First-principles data

lanthanum beryllium silicide LaBeSi [P-6m2] by r2SCAN → density ρ 4.77 g/cc, crystal binding energy relative to isolated atoms 4.75 eV atom⁻¹, electronic density of states at the Fermi level N(E<sub>F</sub>) 0.34 per eV per atom
hcp Ru [P6<sub>3</sub>/mmc], (0001) surface plane, 12.9 Å thick film by WC (remark: doubtful: it includes the strain energy of another functional's geometry) → surface energy per unit area 2.97 J/m²
silver gold mercury phosphide AgAuHgP<sub>2</sub> [Cmcm] by r²SCAN+rVV10 → density ρ 8.96 g/cc, formation energy ΔE<sub>cp</sub> relative to the most competing phases 10 meV atom⁻¹, crystal binding energy relative to isolated atoms 3.05 eV atom⁻¹, electronic density of states at the Fermi level N(E<sub>F</sub>) 0.00 per eV per atom
intermetallic LaPt [Cmcm] by PBE → density ρ 10.84 g/cc, formation energy ΔE<sub>cp</sub> relative to the most competing phases -91 meV atom⁻¹, crystal binding energy relative to isolated atoms 6.05 eV atom⁻¹, electronic density of states at the Fermi level N(E<sub>F</sub>) 0.73 per eV per atom
Na3PO4 [Fm-3m] by r2SCAN → net magnetic moment μ 0.00 μ_B/atom
intermetallic Co<sub>2</sub>RhAl<sub>3</sub> [P-3m1] by PBEsol → cell volume per atom 11.9 Å3/atom
RuSi<sub>4</sub>P<sub>4</sub> [P1] by r²SCAN+rVV10 → minimum optical phonon frequency at q = 0 202 cm^-1, highest optical phonon frequency for q → 0 including the nonanalytic term 536 cm^-1
potassium thulium oxide K<sub>3</sub>TmO<sub>3</sub> [C2/m] by r2SCAN → density ρ 3.79 g/cc, formation energy ΔE<sub>cp</sub> relative to the most competing phases 98 meV atom⁻¹
GeWO<sub>4</sub> [P2/c] by r²SCAN+D4 → formation enthalpy -1.89 eV atom⁻¹
CsCl-type KCl by PBEsol → cell volume per atom 26.2 Å3/atom [observed: KCl (Fm-3m): volume = 31.08 Å³/atom (298 K, diffraction)]
B1 CdS by PBEsol → polycrystalline shear modulus in the Voigt-Reuss-Hill approximation 37.65 GPa, Young's modulus (Voigt–Reuss–Hill average) 98.34 GPa, energy relative to zinc blende 82.64 meV atom⁻¹, Voigt-Reuss-Hill Poisson ratio ν<sub>VRH</sub> 0.306, speed of sound (longitudinal, polycrystalline) 4.707 km s⁻¹, S-wave velocity of the polycrystalline material 2.489 km s⁻¹ [observed: CdS (P63mc): shear modulus = 15 GPa, Young's modulus = 45 GPa, longitudinal speed of sound = 4.5 km/s (single crystal, 300 K, piezoelectrically active mode), transverse speed of sound = 1.76 km/s; CdS (hexagonal, P63mc): Poisson's ratio = 0.38 (polycrystal, 293 K)]
zirconium manganese phosphide ZrMnP [P-62m] by r2SCAN → cell volume per atom 15.3 Å3/atom
sodium antimonide NaSb [P2<sub>1</sub>/c] by DD-r²SCANH with spin-orbit coupling → calculated E<sub>gap</sub> 1.06 eV [observed: band gap = 0.82 eV]
barium molybdenum oxide Ba<sub>2</sub>Mo<sub>5</sub>O<sub>10</sub> [P-1] by r²SCAN+U → maximum local moment m<sub>max</sub> 1.72 μB, saturation magnetization 0.09 T, magnetic energy difference ΔE = E<sub>other</sub> − E<sub>FM</sub> (lowest-energy other order) -104 meV per magnetic atom
ordered CdS<sub>0.5</sub>Se<sub>0.5</sub> [P-4m2], [001] axis strained uniaxially by +2% by HSE06@PBE → calculated E<sub>gap</sub> 1.59 eV
CrV4O6 [C2/m] by r²SCAN+U → density ρ 5.13 g/cc, formation energy ΔE<sub>cp</sub> relative to the most competing phases 19 meV atom⁻¹
Sr2AtBrF2 [P4mm] by r²SCAN+rVV10 → cell volume per atom 24.8 Å3/atom
nickel chromium oxide NiCrO<sub>3</sub> [R-3] by r²SCAN+rVV10 → cell volume per atom 9.3 Å3/atom
potassium tantalum nitride KTaN<sub>2</sub> [Pna2<sub>1</sub>] by PBE → density ρ 5.41 g/cc, crystal binding energy relative to isolated atoms 5.82 eV atom⁻¹
lithium magnesium nitride Li<sub>5</sub>Mg<sub>3</sub>N<sub>4</sub> [P-43m] by HSE06 → calculated E<sub>gap</sub> 0.00 eV
Tl<sub>3</sub>SeCl [Cmcm] by r²SCAN+rVV10 → formation enthalpy -0.63 eV atom⁻¹
AlBO<sub>3</sub> [Pbca] by r²SCAN0 → calculated E<sub>gap</sub> 10.03 eV
antifluorite Li<sub>2</sub>Se by PBEsol → lattice parameter a 5.978 angstrom, density ρ 2.888 g/cc, average distance from each atom to its closest neighbor 2.588 angstrom, average distance between Li and its 4 nearest neighbours 2.588 angstrom [observed: a = 6.017 Å (295 K), density = 2.83 g/cm³ (fluorite, X-ray)]
tantalum niobium nitride TaNb<sub>2</sub>N<sub>3</sub> [P-62m] by PBEsol → density ρ 10.62 g/cc, average distance from each atom to its closest neighbor 2.208 angstrom, lattice parameter a 5.078 angstrom, unit cell dimension c 2.862 angstrom, mean bond length between the Nb site and its 6 nearest neighbours 2.225 angstrom
ordered Zr<sub>0.5</sub>Ti<sub>0.5</sub>O<sub>2</sub> [Pnc2] by r2SCAN → electronic dielectric permittivity ε<sub>el</sub> (r2SCAN meta-GGA) 5.44
ordered Ta<sub>0.5</sub>Nb<sub>0.5</sub>C [P-6m2] by r2SCAN → cell volume per atom 13.1 Å3/atom
thallium zirconium chloride Tl<sub>2</sub>ZrCl<sub>6</sub> [P2<sub>1</sub>/c] by r²SCAN+rVV10 → formation enthalpy -1.82 eV atom⁻¹
potassium calcium molybdenum fluoride KCaMoF<sub>5</sub> [Pmmm] by HSE06 → formation enthalpy -2.90 eV atom⁻¹
intermetallic HfTi<sub>2</sub>Os<sub>3</sub> [P-3m1] by r2SCAN → cell volume per atom 15.5 Å3/atom
ordered ZnS<sub>0.5</sub>Se<sub>0.5</sub> [P3m1], (0001) biaxial strain, ε = +3% by HSE06 → calculated E<sub>gap</sub> 2.35 eV
rhenium aluminum silicide Re<sub>2</sub>AlSi<sub>2</sub> [I4/mmm] by PBEsol with the coupling to phonons → electronic specific heat coefficient γ 9.97 mJ/(mol K²)
CmHfTa3C5 [P21/m] by r2SCAN → compression modulus 260 GPa